* MnSe (P63/mmc): GGA-PBE (remark: not the ground state) electronic density of states at the Fermi level N(E<sub>F</sub>) 0.552 states/eV per atom, mean magnitude of the group velocity on the Fermi surface 3.982 10⁵ m/s, spin polarization near E<sub>F</sub> 11.50 %, largest local spin magnetic moment μ<sub>spin</sub> 3.925 μ_B
* beta-lithium aluminide (Fd-3m), -3% uniaxial strain along [111]: GGA-PBEsol density of states within about 0.2 eV of the Fermi energy 0.174 states/eV per atom, mean magnitude of the group velocity on the Fermi surface 5.669 10⁵ m/s, orientationally averaged unscreened plasma frequency 3.232 eV, c-axis unscreened plasma energy 2.613 eV, ρ<sub>0λ</sub> averaged over transport directions 31.16 10⁻¹⁶ Ω m², basal-plane ρλ 25.75 10⁻¹⁶ Ω m²
* orthorhombic LiSrPo<sub>3</sub> (C222<sub>1</sub>): r2SCAN+rVV10 magnetic moment per atom 0.00 μB per atom
* CuAu-ordered Ga<sub>2</sub>PAs (P-4m2), +2.25% biaxial strain in the (001) plane, other dimensions held: r²SCAN energy difference ΔE with respect to the unstrained lattice 12.15 meV atom⁻¹, ⟨σ<sub>∥</sub>⟩ (tension positive) 3.816 GPa
* TiAu2Al (Fm-3m): GGA-PBEsol Poisson's ratio ν<sub>H</sub> in the Hill approximation 0.410
* rhombohedral SiOS (R-3): HSE calculated direct band gap 5.44 eV
* tetragonal CsNaTiO<sub>3</sub> (I4mm): r²SCAN ΔE<sub>f</sub> -2.51 eV per atom
* Gd3Mg (I4/mmm): r²SCAN density ρ 6.54 g cm⁻³, energy relative to the most stable decomposition products 30 meV atom⁻¹, E<sub>coh</sub> per atom 3.46 eV per atom, electronic density of states at the Fermi level N(E<sub>F</sub>) 0.94 per eV per atom
* NaNi2BeAs (P4/nmm): r2SCAN+rVV10 (remark: the magnetic order is undecided) magnetic moment per atom 0.00 μB per atom
* CdZn2S2Te (P3m1): GGA-PBE calculated energy band gap 0.24 eV
* LiGeClF2 (P21/m): r2SCAN+rVV10 Fröhlich coupling constant for electrons 5.60, Fröhlich α<sub>h</sub> 8.63, mean longitudinal optical phonon energy ħω_LO 43 meV, total (electronic + ionic) dielectric constant used for polaron modeling 9.1
* tetragonal RbSrBi<sub>2</sub>O<sub>6</sub> (P4/mmm): r2SCAN, from the optical spectrum ħω_p (Drude) 3.54 eV
* orthorhombic Sc<sub>2</sub>ZrO<sub>5</sub> (Cmcm): r²SCAN ΔE<sub>f</sub> -3.79 eV per atom
* hexagonal Y<sub>3</sub>Ni<sub>2</sub>PtAl<sub>3</sub> (P-62m): r²SCAN density ρ 6.50 g cm⁻³, energy relative to the most stable decomposition products 47 meV atom⁻¹, E<sub>coh</sub> per atom 5.00 eV per atom, electronic density of states at the Fermi level N(E<sub>F</sub>) 0.81 per eV per atom
* orthorhombic CuAlF<sub>5</sub> (Pmmm): r²SCAN density ρ 3.87 g cm⁻³, energy relative to the most stable decomposition products 43 meV atom⁻¹, E<sub>coh</sub> per atom 4.65 eV per atom
* monoclinic DyFeGe<sub>2</sub> (P2<sub>1</sub>/m): PBEsol+DMFT at 600 K with a fixed double counting (remark: 4f levels left out) percentage of magnetic-ion-derived states at the poorer edge of the DMFT gap E<sub>g</sub>, reported as 0 if E<sub>g</sub> is zero or set by a wide band 0.0 %
* K2MgZrO4 (C2/m): r²SCAN magnetic moment per atom 0.00 μB per atom
* trigonal Si<sub>4</sub>C<sub>3</sub>Sn (P3m1): PET-MAD-S 1.6 (machine-learned potential) volume per atom 13.8 A^3/atom
* orthorhombic BaI2 (Pnma), (001) surface, 5.3 Å film: GGA-PBEsol VBM depth below vacuum 6.79 eV
* Y2C (R-3m), +1.5% uniaxial strain along [0001]: PET-OMat-S (machine-learned potential) lowest ω<sub>opt</sub>(Γ) (< 0 if imaginary) 129.1 cm^-1
* monoclinic LiV<sub>2</sub>O<sub>4</sub> (P2/m): r2SCAN+U density ρ 3.95 g cm⁻³, energy relative to the most stable decomposition products 90 meV atom⁻¹
* trigonal KVWBr<sub>6</sub> (P3): r2SCAN+U ΔE<sub>f</sub> -1.12 eV per atom
* tetragonal ZrBr<sub>4</sub> (zirconium tetrabromide) (I4/mmm): r2SCAN+rVV10 wavenumber of the softest optical phonon -53 cm^-1, highest Γ-point phonon frequency including LO–TO splitting 320 cm^-1
* cubic Ag<sub>2</sub>MoO<sub>4</sub> (silver molybdate) (Fd-3m): r²SCAN volume per atom 14.4 A^3/atom; vs measured: volume = 14.45 Å³/atom (298 K, diffraction)